DFT results

* LaZn5 in P6/mmm: GGA-PBE E_form -0.34 eV per atom [measured: formation enthalpy = -188.4 kJ/mol (powder, 298 K, solution calorimetry in liquid tin)]
* chromium(II) fluoride in Pbca: r2SCAN+U E_form -2.69 eV per atom [measured: CrF2 (P21/c): formation enthalpy = -778 kJ/mol (298 K)]
* ordered SnS₁.₅Se₀.₅ in R3̄m: GGA-PBEsol E_form -0.42 eV per atom
* CoO2H in Pnnm: r²SCAN E_form -1.23 eV per atom
* CoAuF₆ in P1̄: r2SCAN+U E_form -1.64 eV per atom
* Zr4Ir2In5 in P2/m: r²SCAN E_form -0.61 eV per atom
* MnPSe3 in R-3: r2SCAN+rVV10 E_form -0.50 eV per atom
* Cd2SSe in P3m1: PBEsol+D3(BJ) (remark: doubtful: it includes the strain energy of another functional's geometry) E_form -0.53 eV per atom
* BiMgTaO6 in P-421m: r²SCAN E_form -2.25 eV per atom
* YbCuGeH in P4/nmm: GGA-PBE E_form -0.47 eV per atom
* Ca2PdH5 in I4mm: r2SCAN+rVV10 E_form -0.57 eV per atom
* Ta₄NiB₄H in Immm: r²SCAN E_form -0.69 eV per atom
* Li₃Ag₉Au₄Te₈ in R3: r2SCAN+rVV10 E_form -0.27 eV per atom
* ZrSSe in P3̄m1: LDA (remark: doubtful: it includes the strain energy of another functional's geometry) E_form -1.52 eV per atom
* VNbCB in P3m1: GGA-PBE E_form -0.52 eV per atom
* KCoO₂ in P3₂21: r2SCAN+U E_form -1.40 eV per atom
* La2TlGe2 in P4/mbm: GGA-PBE E_form -0.72 eV per atom
* ordered Sc₀.₅Al₀.₅N in R3m: r2SCAN+rVV10 E_form -1.64 eV per atom
* ordered Sn₀.₂₅Si₀.₂₅Ge₀.₅ in P4̄m2: PET-OMAD-S (machine-learned potential) E_form 0.06 eV per atom
* NiPdO4 in P21/c: r2SCAN+rVV10 E_form -0.68 eV per atom
* BaMg₃S₄ in Pm3̄m: GGA-PBEsol E_form -1.32 eV per atom
* KRa₂LaO₄ in Cmmm: r²SCAN E_form -2.68 eV per atom
* LaReBN in P4/nmm: r²SCAN E_form -0.93 eV per atom
* Cs₆MgC₄₈ in P6/mmm: r²SCAN E_form -0.05 eV per atom